Calculated properties

At the SCAN level, farringtonite Mg₃(PO₄)₂ (#14) shows a ΔH_f of -2.90 eV per atom. In the lab, Mg3(PO4)2 (P21/c) shows a formation enthalpy of -3780 kJ/mol (powder, 298 K, tabulated thermochemical value). At the DFT-r2SCAN level, a Ga atom occupying a Pb lattice site in BaPbHf₂O₆ (#38) (1 out of 4) shows a total spin moment per cell of 1 μ_B and a maximum local spin moment of 0.221 μ_B. According to DFT-r2SCAN, Na4P2S6 (C2/m) has a strongest infrared line wavenumber of 571 1/cm, an infrared intensity I_IR of the strongest IR-active phonon of 962 km/mol, an infrared intensity sum of 3068 km/mol and a frequency of the highest polar LO mode of 611 1/cm. At the DFT-r2SCAN level, AgPtTeO6 (C2/c) shows a size of the spin moment per silver atom with spin-orbit interaction included of 0.37 μ_B.